Calculated properties

With r2SCAN+U ΔSCF, scaled to measurement, we obtain for Sr$_4$SnO$_6$ in R$\bar{3}$c, No. 167 an estimated energy of Ce³⁺'s lowest 4f-5d absorption of 2.55 eV.
With PBEsol ΔSCF, scaled to measurement, we obtain for CaAlO(BO$_3$) in Ccc2, No. 37 an estimated energy of Ce³⁺'s lowest 4f-5d absorption of 3.70 eV.
Calculations on tricalcium silicate in P4/nmm, No. 129 with r2SCAN+U ΔSCF, scaled to measurement yield an estimated energy of Ce³⁺'s lowest 4f-5d absorption of 3.11 eV.
With r2SCAN+U ΔSCF, scaled to measurement, we obtain for Ba$_3$GeO$_5$ in I4/mcm, No. 140 an estimated energy of Ce³⁺'s lowest 4f-5d absorption of 2.91 eV.